First-principles data

[HISS] LaCu2Ga3 in P6/mmm, +0.8% biaxial strain in the (10-10) plane: electronic density of states near the Fermi level (within about 0.2 eV) = 0.224 states/eV per atom, elastic strain energy = 1.125 meV atom⁻¹, mean biaxial stress (tension positive) = 1.399 GPa
[r2SCAN] Ni3TiS4 in P-43m: Ti–S nearest-neighbor distance = 2.26 Å, Ni–S nearest-neighbor distance = 2.29 Å
[HSE06+D3] OsB₂ (osmium diboride) in P6₃/mmc: crystallographic density D_x = 13.45 g/cm^3; vs experimental value: OsB2 (orthorhombic, Pmmn): density = 12.83 g/cm³ (theoretical density)
[r2SCAN] Ca2Nb2O7 in C2/m: electron density-of-states effective mass = 8.9 m_e, conduction band effective density of states N_c at 300 K = 6.6e+20 per cm³, CB1–CB2 separation = 0.08 eV, effective mass (holes) = 3.2 m_e, valence band DOS mass = 5.1 m_e, effective density of states at the valence band edge at 300 K = 2.9e+20 per cm³
[r2SCAN] Zr5AlSn2 in I4/mcm, (101) surface, ending in Zr over Sn: work function = 3.7 eV
[r2SCAN+rVV10] Sr3Mn2Cu2Sb4 in P-3m1: mean atoms-in-molecules (AIM) basin volume for Sr = 19.9 Å^3, mean atoms-in-molecules (AIM) basin volume for Mn = 17.0 Å^3, mean atoms-in-molecules (AIM) basin volume for Cu = 20.1 Å^3, mean atoms-in-molecules (AIM) basin volume for Sb = 39.6 Å^3
[PBEsol] L12 MnNi₃, Mg_{Mn} center, dopant: Mg, 25%: lattice parameter a = 3.524 Å, average nearest-neighbor distance at the 12-coordinate dopant site = 2.523 Å, change in cell volume per atom = 1.727 %
[HSE06] A15 PdV₃ in Pm3̄n, Si_{Pd} center, dopant: Si, 25%: electronic density of states near the Fermi level (within about 0.4 eV) = 0.552 states/eV per atom
[r2SCAN+U] Ag₃F₇Ni₂ in I4/mmm: net magnetization = 0.0 μ_B/atom
[a study of an altermagnet's splitting in HSE06 (with r2SCAN's k-mesh correction)] R-phase bismuth iron oxide (remark: from a coarse k-mesh): HSE06 mean altermagnetic band splitting = 0.057 eV
[r2SCAN] La6MgAl5 in Cmmm: abs. cross section per particle volume (small sphere in water, 400–700 nm) = 13 μm²/μm³, abs. cross section per particle volume (small sphere in water, 700–1350 nm) = 3.4 μm²/μm³
[r2SCAN+rVV10] (100)-oriented As₄Ga₃In surface in P4̄3m, terminated by a half-occupied layer of Ga, with 2 As beneath, from the bulk band edges: surface ionisation energy = 4.9 eV
[B3LYP] CsKPdGe2 in P-6m2, +2% biaxial strain in the (10-10) plane, other dimensions held: lowest optical-branch frequency at the BZ center (negative for an imaginary mode) = 17.54 1/cm
[r2SCAN shifted to the HSE06 gap] As₃LaZn₃ in Pnma: refractive index along the a axis at 589 nm = 4.94, refractive index along the b axis at 589 nm = 4.54, RI at 589 nm (along c) = 4.56
[r2SCAN+rVV10] As₃Ge₃K₂ in Pnnm: atomic volume = 27 Å^3/atom; vs experimental value: volume = 27.01 Å³/atom (100 K, diffraction)
[PBEsol] (110)-oriented Ba₂CaFeO₆ surface in Fm3̄m, t_film = 11.5 Å: E_surf = 1.1 J/m^2